Formula	Symmetry	Theory	Remark	Result	lab value
BaCdMnZn2As2O2	I4mm	r2SCAN meta-GGA	-	ρ_calc 6.400 g/cm^3; ⟨dNN⟩ 2.404 Å; cell length a 4.072 Å; lattice parameter c 19.32 Å; average of the 4 shortest interatomic distances from the Cd site 2.604 Å	-
Mg-Co-Ni compound MgCoNi	No. 38	r2SCAN meta-GGA	-	ρ_calc 6.02 g/cm^3; E_compound − E_competing phases 36 meV atom⁻¹; atomization energy per atom 3.76 eV/atom; DOS at EF 0.63 per eV per atom	-
MgTe2I6	Fddd	r2SCAN+rVV10	-	ρ_calc 4.43 g/cm^3; E_compound − E_competing phases 150 meV atom⁻¹; atomization energy per atom 2.06 eV/atom	-
CuMnS₂ (copper manganese sulfide)	No. 122	r2SCAN meta-GGA	-	ρ_calc 4.00 g/cm^3; E_compound − E_competing phases 14 meV atom⁻¹; atomization energy per atom 3.95 eV/atom; DOS at EF 0.45 per eV per atom	-
glassy Sn₂₆.₅Zn₁₀.₃O₆₃.₂	-	r2SCAN+rVV10	a learned potential made the glass	volumetric mass density 6.425 g/cm^3; elastic modulus (E) 115.382 GPa; avg. CN of cations 5.530; avg. bond length 2.054 Å; energy of formation ΔEf -1.711 eV/atom	-
amorphous Ta69Te31 oxide	-	r2SCAN+rVV10	a learned potential made the glass	volumetric mass density 6.794 g/cm^3; elastic modulus (E) 72.130 GPa; avg. CN of cations 5.149; avg. bond length 1.954 Å; energy of formation ΔEf -2.490 eV/atom	-
Ba₃Al₂Ge₃ (barium aluminum germanide)	No. 63	r2SCAN+rVV10	-	ρ_calc 5.00 g/cm^3; E_compound − E_competing phases 19 meV atom⁻¹; atomization energy per atom 3.90 eV/atom; DOS at EF 0.21 per eV per atom	-
Lu-Ni compound LuNi₅	No. 191	DFT (PBEsol)	-	ρ_calc 10.17 g/cm^3; ⟨dNN⟩ 2.443 Å; cell length a 4.762 Å; lattice parameter c 3.896 Å; average of the 18 shortest interatomic distances from the Lu site 2.967 Å	a = 4.832 Å
ScGaO3	Pnma	r2SCAN meta-GGA	-	ρ_calc 5.40 g/cm^3; E_compound − E_competing phases 56 meV atom⁻¹; atomization energy per atom 5.99 eV/atom	-
Zn₂As₂O₇ (zinc pyroarsenate)	No. 15	r2SCAN+rVV10	-	ρ_calc 4.92 g/cm^3; E_compound − E_competing phases 11 meV atom⁻¹; atomization energy per atom 4.20 eV/atom	-
ErHS	P-6m2	r2SCAN meta-GGA	-	ρ_calc 7.63 g/cm^3; E_compound − E_competing phases -85 meV atom⁻¹	-
LaSc₂NbS₆ (lanthanum scandium niobium sulfide)	No. 14	r2SCAN+rVV10	-	ρ_calc 4.02 g/cm^3; E_compound − E_competing phases 69 meV atom⁻¹; atomization energy per atom 5.84 eV/atom	-
BaCaS₂ (barium calcium sulfide)	No. 12	r2SCAN meta-GGA	-	ρ_calc 3.57 g/cm^3; E_compound − E_competing phases 75 meV atom⁻¹; atomization energy per atom 4.88 eV/atom	-
glassy Sn₂₄Si₉.₃O₆₆.₇	-	r2SCAN+rVV10	a learned potential made the glass	density d 5.17 g/cm^3	-
V-Ni compound V₅Ni	No. 63	r2SCAN meta-GGA	-	ρ_calc 6.81 g/cm^3; atomization energy per atom 4.75 eV/atom; DOS at EF 0.994 per eV per atom	-
V₂Ni₃Si (vanadium nickel silicide)	No. 194	r2SCAN meta-GGA	-	ρ_calc 7.26 g/cm^3; E_compound − E_competing phases -10 meV atom⁻¹; atomization energy per atom 5.09 eV/atom; DOS at EF 0.46 per eV per atom	-